Computed values

Mn2Fe5Co (P3m1) was studied in SevenNet-l3i5 (machine-learned potential), where its bulk modulus B equals 220 GPa.

orthorhombic AuSn (Pnma, No. 62) was studied in r2SCAN, where its bulk modulus B equals 80 GPa.

Within r2SCAN+D3, Hf<sub>2</sub>SnC MAX phase is found to have a bulk modulus B of 152 GPa. Measurements on it find a bulk modulus of 169 GPa (211 MAX phase, hexagonal, powder, 300 K, high-pressure energy-dispersive XRD in DAC).

Within r2SCAN, hexagonal CrNb<sub>3</sub>S<sub>6</sub> (P6<sub>3</sub>22, No. 182) is found to have a bulk modulus B of 90 GPa.